Simulation summary

MgGeO₃ (magnesium metagermanate) in Pnma, on the lattice of MgSiO3 by RS-DDH => calculated band gap Eg 7.58 eV; vs experimental value: unstrained MgGeO3 (Pbca): optical gap = 5.68 eV (polycrystal, 295 K, diffuse reflectance)
calcium nickel iridium phosphide Ca₂NiIr₄P₃ in P-4m2 by r²SCAN => slope of ln(magnetic moment) vs. ln(volume) 2.12, inverse volume compressibility 183 GPa
paraelectric hexagonal yttrium manganate by r2SCAN+U and HSE06 => optical dielectric constant 4.56, ionic part of the relative permittivity 25.7, refraction index 2.13, n_max − n_min 0.016, reflectivity below the band gap 0.131, electronic contribution to the polarizability 8.10 Å³ per formula unit; vs experimental value: YMnO3 (hexagonal, P63cm): refractive index = 4 (far infrared, 15 to 50 cm-1, far-infrared transmission)
yttrium copper tin sulfide YCuSnS₃ in P2₁/m by r²SCAN => formation energy per atom -1.21 eV per atom
film of tetragonal AgInSe₂(101) on hexagonal AlN(11-20) by r2SCAN+rVV10 => W_sep 0.74 J m-2, shortest interfacial contact distance 2.18 Å, interface dipole Δ 0.23 eV
francium silver neptunium selenide FrAgNpSe₃ in Cmcm by r2SCAN+rVV10 => maximum spin moment within an atomic sphere 3.09 μ_B
Nb on amorphous Al2O3 by r2SCAN with HSE06 band edges (remark: a learned potential made the glass; doubtful) => φBp 4.449 eV
strontium manganese fluoride SrMn₂F₆ in C2/m, (010) surface plane, 8.1 Å film by HSEsol (remark: not the ground state) => surface EA 1.83 eV
Ta-Fe-Ru-Ir compound TaFeRuIr in Pmmm by r²SCAN => C11 378 GPa, C12 250 GPa, C13 250 GPa, C22 340 GPa, C23 145 GPa, C33 352 GPa
ordered Sr₀.₅Ca₀.₅Y₂S₄ in R3m by r2SCAN+rVV10 => S c-axis RMS displacement at 298 K 0.115 Å, rms thermal displacement of S atoms normal to the c axis at 298 K 0.111 Å
MnFe₂Ti₃(PO₄)₆ in P1 by r2SCAN+U => mean Bader charge on manganese atoms 1.63 e, mean Bader charge on iron atoms 1.59 e, mean Bader charge on titanium atoms 2.48 e, mean Bader charge on phosphorus atoms 3.90 e, mean Bader charge on oxygen atoms -1.49 e
Y-Pd-Al compound YPd₃Al₂ in P6₃/mmc by r²SCAN => Vzz(Y) -3.44 ×10²¹ V/m², ηQ(Y) 0.00, Vzz(Al) 1.43 ×10²¹ V/m², ηQ(Al) 0.00, Al quadrupolar coupling constant CQ (absolute value) 5.06 MHz, maximum aluminum nuclear quadrupole resonance (NQR) frequency 1.52 MHz